D03 WTa3 (Fm-3m), at 600 K
functional: DFT (r2SCAN)
remark: metallic, and in good metals electrons carry most of the heat; by r2SCAN, their part is 71 W/(m K) at 300 K; the lattice part leaves out scattering by electrons, so may be too high
lattice contribution to the thermal conductivity: 28 W m⁻¹ K⁻¹
lattice contribution to thermal conductivity in the isotopically pure limit: 28 W m⁻¹ K⁻¹
phonon thermal conductivity for a grain size of 100 nm: 19 W m⁻¹ K⁻¹
phononic thermal diffusivity: 12 mm²/s
volumetric heat capacity at constant volume: 2.36 MJ/(m³ K)
anharmonic linewidth/frequency (heat-capacity-weighted, %): 0.36

K3Y2USe6 (C2/m)
functional: r²SCAN+rVV10
V/N: 29 A^3/atom

K4CrNp3S8 (R-3m)
functional: r²SCAN+rVV10
theoretical energy band gap: 0.1 eV

FeSi2 (Cmce), (001) surface, ending in 2 Si over 2 Fe, from the bulk band edges
functional: DFT (r2SCAN)
surface electron affinity χ: 4.0 eV

ZrP2S6 (P42/m), free holes
functional: HSE06 with spin–orbit coupling
maximum PF/τ at 300 K: 17 ×10¹⁰ W/(m K² s)
maximum PF/τ at 600 K: 31 ×10¹⁰ W/(m K² s)
maximum PF/τ at 900 K: 38 ×10¹⁰ W/(m K² s)

RhSr2P (R3m)
functional: r²SCAN+rVV10
occupation n_4d per Rh atom: 8.7
normalized first moment of the occupied Rh 4d projected density of states about E_F: -2.37 eV
occupation n_3p per P atom: 4.2
normalized first moment of the occupied P 3p projected density of states about E_F: -3.43 eV

Sc2AgLiSe4 (I-4)
functional: hybrid DFT (HSE06)
V/N: 27 A^3/atom

ilmenite-type BiNaO3
functional: DFT (r2SCAN)
bulk modulus B: 68 GPa

CuCs2Cl4 (Pnma)
functional: r²SCAN+rVV10
energy above hull (E_hull): 14 meV atom⁻¹
atomization energy per atom: 3.28 eV/atom
mass density: 3.54 g/cm^3

MgBaPF (P4/nmm), electron transport
functional: HSE06 with spin–orbit coupling
Seebeck coefficient S at T = 300 K and doping concentration 1e+18 cm⁻³: -412 μV K⁻¹
Seebeck coefficient S at T = 300 K and doping concentration 1e+19 cm⁻³: -221 μV K⁻¹
Seebeck coefficient S at T = 300 K and doping concentration 1e+20 cm⁻³: -76 μV K⁻¹

SnFe10Ba3O20 (C2/m)
functional: r²SCAN+U
theoretical minimum direct band gap: 2.77 eV
theoretical fundamental gap including spin–orbit effects: 2.77 eV

NbRuB (P-62m)
functional: DFT (r2SCAN)
magnetic moment per atom: 0.0 μB per atom

ZrCs2As2O6 (P-3m1)
functional: hybrid DFT (HSE06)
theoretical minimum direct band gap: 4.55 eV
theoretical fundamental gap including spin–orbit effects: 4.38 eV

ScBiO3 (R3c), Va_O, in the growth that favours it most
functional: r²SCAN with HSE06 band edges
remark: further charges may be stable
formation energy (charge +2, Fermi level at VBM): -2.62 eV
formation energy (charge +1, Fermi level at VBM): 0.14 eV
formation energy (charge 0, Fermi level at VBM): 2.62 eV
formation energy (charge -1, Fermi level at VBM): 6.18 eV
formation energy (charge -2, Fermi level at VBM): 9.19 eV

CuCdSe2O6 (P21/c)
functional: DFT (r2SCAN)
V/N: 14 A^3/atom
observed: volume = 14.13 Å³/atom (293 K, diffraction)

PtSr4O6 (R-3c)
functional: DFT (r2SCAN)
position of the strongest Raman peak: 564 cm⁻¹
% of total integrated Raman intensity in the dominant peak: 31
Raman efficiency dS/dΩ of the most intense line: 300 ×10⁻⁹ per cm per sr
summed Raman efficiency ΣS_i (all peaks): 980 ×10⁻⁹ per cm per sr
average electronic contribution to the dielectric constant: 4.25

LaCuPb (P63/mmc)
functional: DFT (r2SCAN)
V/N: 26 A^3/atom

TmHoNa2S4 (P2/m)
functional: DFT (r2SCAN)
effective electron mass at 4° to the ab-plane normal: 0.75 m0
electron effective mass perpendicular to that direction: 0.50 m0

R-3c Ba3W2O9(01-12) on P42/nmc ZrO2(100)
functional: r²SCAN+rVV10 with HSE06 band edges
valence-band offset (film minus the substrate): -0.49 eV
conduction-band offset (film minus the substrate): -1.25 eV

C24H30N4O6P2 (P-1)
functional: r²SCAN+rVV10
24 component of the elastic stiffness tensor in Voigt notation: 8.7 GPa
25 component of the elastic stiffness tensor in Voigt notation: 6.9 GPa
26 component of the elastic stiffness tensor in Voigt notation: 13.6 GPa
34 component of the elastic stiffness tensor in Voigt notation: 0.2 GPa
35 component of the elastic stiffness tensor in Voigt notation: 4.0 GPa
36 component of the elastic stiffness tensor in Voigt notation: 3.4 GPa

Bi2CoLa5 (Pbam)
functional: r²SCAN+rVV10
11 component of the elastic stiffness tensor in Voigt notation: 56.1 GPa
12 component of the elastic stiffness tensor in Voigt notation: 34.9 GPa
13 component of the elastic stiffness tensor in Voigt notation: 29.5 GPa
22 component of the elastic stiffness tensor in Voigt notation: 97.0 GPa
23 component of the elastic stiffness tensor in Voigt notation: 40.8 GPa
33 component of the elastic stiffness tensor in Voigt notation: 80.7 GPa

Zn2SmGe2 (I4/mmm)
functional: PET-OMat-S (machine-learned potential)
remark: doubtful: it relaxed to a cell whose proportions differ from the given one's by over 8%
minimum optical phonon frequency ω_min at the Γ point (imaginary modes negative): 65.50 cm⁻¹

Cr2WTa (Fm-3m)
functional: DFT (r2SCAN)
N(E_F) including spin-orbit coupling: 0.53 per eV per atom
cohesive energy E_c including the spin-orbit interaction: 5.44 eV/atom

AlTlCl4 (Pnma), free holes
functional: r²SCAN with spin–orbit coupling
Seebeck coefficient S at T = 600 K and doping concentration 1e+18 cm⁻³: 725 μV K⁻¹
Seebeck coefficient S at T = 600 K and doping concentration 1e+19 cm⁻³: 526 μV K⁻¹
Seebeck coefficient S at T = 600 K and doping concentration 1e+20 cm⁻³: 328 μV K⁻¹
Seebeck coefficient S at T = 600 K and doping concentration 1e+21 cm⁻³: 133 μV K⁻¹